Simulation summary

Task: estimate the HSE06+D3(BJ) result for ReMo3S2Se4Te2 (P3m1).
Answer: calculated band gap 0.00 eV

Task: estimate the HSE result for 2H-VSe2.
Answer: calculated band gap 0.66 eV

Task: estimate the r²SCAN result for AcMgTcO6 (P312).
Answer: calculated band gap 1.45 eV

Q: What does HSE give for MnTa6C3S6 (C2/m)?
A: The calculated band gap is 0.00 eV.

Q: What does HSE give for a (11-20)-oriented surface of Na2Li2SrP2 (R-3m) (film thickness 4.4 Å)?
A: The calculated band gap is 1.15 eV.

Q: What does HSE give for FeRhO3 (P63/mmc)?
A: The calculated band gap is 2.18 eV.

Task: estimate the HLE17 result for Cd4Zn2SeS3Te2 (C2) (-1.5% biaxial strain in the (001) plane).
Answer: calculated band gap 1.39 eV

Q: What does LDA give for BeZn3Te4 (I-42m)?
A: The calculated band gap is 1.53 eV.

Q: What does HSE give for La6P2Te3S (C2/m)?
A: The calculated band gap is 0.00 eV.

Q: What does r²SCAN give for Ce2CoZrS5 (Cmc21)?
A: The calculated band gap is 0.00 eV.

Q: What does HSE give for TlAsS2 (Cc)?
A: The calculated band gap is 1.63 eV.
As measured, TlAsS2 (lorandite, P21/c) has a band gap of 2.25 eV (single crystal, polarized optical spectroscopy).

Task: estimate the HSE result for Ba10LaBi9O30 (P-1).
Answer: calculated band gap 1.17 eV

Task: estimate the r²SCAN result for Ti2Mn3Ge (R-3m).
Answer: calculated band gap 0.00 eV

Q: What does r²SCAN give for LiNiPa2S5 (Cmc21)?
A: The calculated band gap is 0.00 eV.

Q: What does r²SCAN give for Ag5Se2Cl (C2/m)?
A: The calculated band gap is 1.08 eV.

Task: estimate the OFR2 result for MgSnTe2 (R-3m) (at 1.5 GPa).
Answer: calculated band gap 0.00 eV

Q: What does HSE give for Bi2TeS5 (Cmcm)?
A: The calculated band gap is 0.68 eV.

Task: estimate the HSE result for Sr2Ca2SbBiO (I4mm) (uniaxial strain ∥ [001]: +2%, transverse dimensions constant).
Answer: calculated band gap 1.45 eV

Task: estimate the HSE result for BiSBr (Pnma).
Answer: calculated band gap 2.63 eV
In experiments on it, the band gap is 1.95 eV (experimental value quoted from Springer Materials).

Task: estimate the SCAN result for pyrochlore Y2Ti2O7 (Fd-3m).
Answer: calculated band gap 3.31 eV

Q: What does r²SCAN give for a (100)-oriented surface of LaPtGe3 (I4mm) (film thickness 9.0 Å)?
A: The calculated band gap is 0.00 eV.

Task: estimate the GW (G0W0 from PBE) result for Li2TiN2 (P-3m1) (using the Li2HfN2 cell parameters).
Answer: calculated band gap 1.77 eV

Q: What does HSE give for SrSn2O3 (Pcca)?
A: The calculated band gap is 2.77 eV.

Task: estimate the MS0 result for Y4Li2InGa (R-3m) (on the lattice of Y4Ag2InGa).
Answer: calculated band gap 0.00 eV